Computed values

CuMo3Te3I in P-1, triclinic by r²SCAN+D4 => density 7.36 g cm⁻³, formation energy with respect to competing phases 53 meV/atom
TlSbS2 in C2/c, monoclinic by r²SCAN, of the electrons alone, at long wavelengths => double refraction 0.655, refractive index (RI) 3.027
L12 TiPd3 in Pm-3m, cubic, -0.8% uniaxial strain parallel to [001] by PBEsol => cell volume per atom 14 Å³/atom [measured: unstrained TiPd3 (Pm-3m): volume = 13.94 Å³/atom (diffraction)]
Cs2AgMnCl6 in I4/mmm, tetragonal by PBE => density 3.60 g cm⁻³, formation energy with respect to competing phases -12 meV/atom, cohesive energy per atom 3.03 eV/atom